formula, space group, method, remark, energy of formation [eV/atom], measured
mercury indium thorium bromide HgIn2ThBr6, P1, r2SCAN+rVV10, -, -1.24, -
Hf4InC2As, P-6m2, r2SCAN, -, -0.95, -
yttrium silver silicide Y3Ag4Si4, Immm, r2SCAN, -, -0.54, -
RuPt2Ni2Ga5, P4mm, PET-OMat-S (machine-learned potential), -, -0.40, -
intermetallic Pt3ZnGa2, P4/mmm, MACE-MPA-0 (machine-learned potential), -, -0.54, -
barium chromate(V) (Ba3Cr2O8), R-3m, revPBE, -, -2.39, -
Ge5Te4Se, I4/mmm, r2SCAN+rVV10, -, -0.03, -
CeRhAs, Pnma, PBE0, -, -1.36, -
gallium germanide Ga2Ge, P2/c, r2SCAN, -, 0.03, -
intermetallic ScZrNi2Sn2, R3m, r2SCAN, -, -0.69, -
yttrium aluminum indium nitride Y3Al3In2N8, P2/m, optB88-vdW, doubtful: it includes the strain energy of another functional's geometry, -1.22, -
intermetallic Sr2Ga2Sn3, C2/m, r2SCAN, -, -0.50, -
sodium silver selenide NaAgSe, P63/mmc, r2SCAN+D3(BJ), doubtful: it includes the strain energy of another functional's geometry, -0.69, -
AgHf2O3(BO3), P21/c, r2SCAN, -, -2.91, -
Ag2Au, I4/mmm, OFR2, -, -0.05, -
intermetallic CaY2Zn, P4/mmm, r2SCAN, -, -0.13, -
SrAg4Ge3, P4/mmm, PBEsol, -, -0.17, -
Zn2Al, Cmmm, HSE06, -, 0.04, -
zirconium niobium arsenide ZrNbAs, Pnma, r2SCAN, -, -0.99, -
hafnium palladium germanide HfPd6Ge, Cmmm, r2SCAN, -, -0.60, -
lanthanum palladium silicide La4Pd3Si, Pmm2, r2SCAN, -, -0.82, -
β-gallium nitride, -, r2SCAN+rVV10, -, -0.71, "GaN (P63mc): formation enthalpy = -130 kJ/mol, or -0.67 eV per atom (a quantity whose measured values have been debated)"
Li2CdSiSe2Te2, Fmm2, LDA, -, -0.63, -
intermetallic MoCo2CuAl4, R-3m, rSCAN, -, -0.22, -
potassium europium iodide K6EuI8, Fm-3m, r2SCAN+rVV10, -, -1.72, -
Be2SiON2, Cmc21, r2SCAN, -, -1.89, -
praseodymium neodymium antimonide PrNdSb, I4/mmm, rev-vdW-DF2, -, -0.88, -
Sc2ZrMg, Pmm2, PBEsol, -, 0.05, -
Ti2MoSe2Te4, P3m1, r2SCAN+rVV10, -, -0.71, -
strontium calcium lanthanum oxide Sr2CaLaO4, P2/m, r2SCAN, -, -2.99, -
silver thioarsenite (Ag3AsS3), R3c, HSE06, -, -0.18, "formation enthalpy = -121.4 kJ/mol (powder, 298 K, EMF with solid electrolyte)"
LaRuAuGe2, P4/nmm, r2SCAN, -, -0.62, -